We ran DFT (PBE) on B2 ScAg [No. 221] and found that its formation energy is -0.28 eV per atom. When it is measured, the formation enthalpy is -52.5 kJ/mol, or -0.272 eV/atom.